| Compound | Space group | System | Method | Remark | Result | lab value |
|---|---|---|---|---|---|---|
| MgGeSb2 | I-42d | - | r²SCAN+rVV10 | - | bulk/shear modulus ratio 2.27; longitudinal sound velocity vL 4.02 km/s; transverse speed of sound 2.12 km/s; mean sound velocity vm 2.37 km/s; TD 224 K; κ_min 0.47 W/(m·K) | - |
| La3SbTe2 | C2/c | - | r²SCAN+rVV10 | - | ρ × λ (worst axis) 21.2 ×10⁻¹⁶ Ω m² | - |
| Ca5Rh3 | P63/mcm | - | r2SCAN | - | 4d orbital population per Rh atom (occupied states) 9.1; occupied Rh 4d band centre relative to EF -1.59 eV | - |
| ordered Hg0.25Cd0.75Te | I-42m | - | r2SCAN | - | computed band-gap energy 0.7 eV | Hg0.25Cd0.75Te (alloy, F-43m): optical gap 1.03 eV (film, electrodeposited, annealed at 300 C, optical absorption) |
| Cr(NH3)4ICl2 | C2/m | - | r²SCAN+U+rVV10 | - | principal component of the electric field gradient at the chromium site 4.47 ×10²¹ V/m²; Cr quadrupolar asymmetry parameter ηQ 0.02; Cr quadrupolar coupling constant CQ (absolute value) 16.2 MHz; highest Cr NQR frequency 8.10 MHz; principal component of the electric field gradient at the nitrogen site -4.78 ×10²¹ V/m²; N quadrupolar asymmetry parameter ηQ 0.08 | - |
| SnTeSe4 | P2/m | - | r²SCAN+rVV10 | - | elastic constant C11 84.0 GPa; elastic constant C12 27.4 GPa; elastic constant C13 11.5 GPa; elastic constant C22 94.6 GPa; elastic constant C23 12.0 GPa; elastic constant C33 28.9 GPa | - |
| NiMnVS4 | Imma | - | r2SCAN | - | ΔHf -0.9 eV per atom | - |
| hexagonal lanthanum(III) oxide | P-3m1 | (H_{i}–Al_{La}) defect complex | HSE06 | - | total magnetic moment in charge state +1 0 μB; total magnetic moment in charge state -1 0 μB | - |
| PbV2O6 | C2/c | - | r2SCAN | - | volume 15 A^3/atom | - |
| Fe2AlB2 MAB phase | - | - | LDA | - | computed band-gap energy 0.0 eV | band gap 0 eV (metallic, no gap) |
| LiTlMoF6 | C2 | - | r²SCAN+U | - | E_hull 24 meV atom⁻¹; ρ 4.69 g cm⁻³; formation energy with SOC -2.674 eV per atom | - |
| amorphous La2Si2O7 | - | C on Si's site, mean over sites | HSE06 | this method missed its lab check; a learned potential made the glass | vertical (Franck–Condon) -1 → 0 transition level above the VBM 1.72 eV; vertical charge transition level below the CBM, charge -1 to 0 4.11 eV; vertical (Franck–Condon) -1 → -2 transition level above the VBM 5.80 eV; vertical charge transition level below the CBM, charge -1 to -2 0.02 eV; vertical (Franck–Condon) -2 → -1 transition level above the VBM 1.02 eV; vertical charge transition level below the CBM, charge -2 to -1 4.82 eV | - |
| Tl4Si5O12 (11-1) | C2/c | O-terminated, with O and 2 O beneath | r2SCAN | - | shift of the outer O atoms toward the vacuum, relative to the slab midplane -0.33 Å | - |
| LaAg4Sn | F-43m | - | r2SCAN | - | 5d orbital population per La atom (occupied states) 2.3; occupied La 5d band centre relative to EF -3.19 eV; 4f orbital population per La atom (occupied states) 0.2; occupied La 4f band centre relative to EF -2.17 eV; 4d orbital population per Ag atom (occupied states) 9.8; occupied Ag 4d band centre relative to EF -5.42 eV | - |
| Pd8Te | I4/mmm | dilute Sn impurity | r2SCAN | it replaces Te | enthalpy of solution at saturation -0.10 eV; volume change -2.0 Å³ per solute atom | - |
| RbAcF4 | P4/mmm | - | r2SCAN | - | hole effective mass in the ab plane 3.1 m₀ | - |
| CdNbO3Cl | Pnma | - | HSE06 | - | computed smallest direct band-gap energy Eg,dir 5.16 eV | - |
| Hf3Ga3Al2 | Cmcm | - | r2SCAN | - | mean Hf Bader volume 16.3 Å³; mean Ga Bader volume 22.7 Å³; mean Al Bader volume 11.7 Å³ | - |
| Pd3BBi | Pm-3m | - | r2SCAN | - | Pd–B nearest-neighbor distance 2.15 Å; Pd–Bi nearest-neighbor distance 3.04 Å | - |
| Sc3In3TiS8 | R-3m | - | r2SCAN | - | elastic constant C11 103 GPa; elastic constant C12 24.7 GPa; elastic constant C13 18.6 GPa; elastic constant C33 72.0 GPa; elastic constant C44 22.2 GPa; elastic constant C14 -7.0 GPa | - |
| amorphous SnO2-In2O3-ZnO (molar ratio 76:11.7:12.3) | - | - | r²SCAN with HSE06's shift | a learned potential made the glass | refractive index at a wavelength of 633 nm 2.106 | - |
| Sc4BiSbN | Cmcm | - | r2SCAN | - | ρ × λ (worst axis) 32.6 ×10⁻¹⁶ Ω m²; transport spin polarization 6 % | - |
| inverse perovskite La3InO | - | - | PBEsol | - | wavenumber of the lowest-lying optical phonon at the Brillouin zone centre (negative if imaginary) 88.27 cm⁻¹ | - |
| disodium diselenide | Cmce | - | HSE06 | - | computed band-gap energy 1.8 eV | - |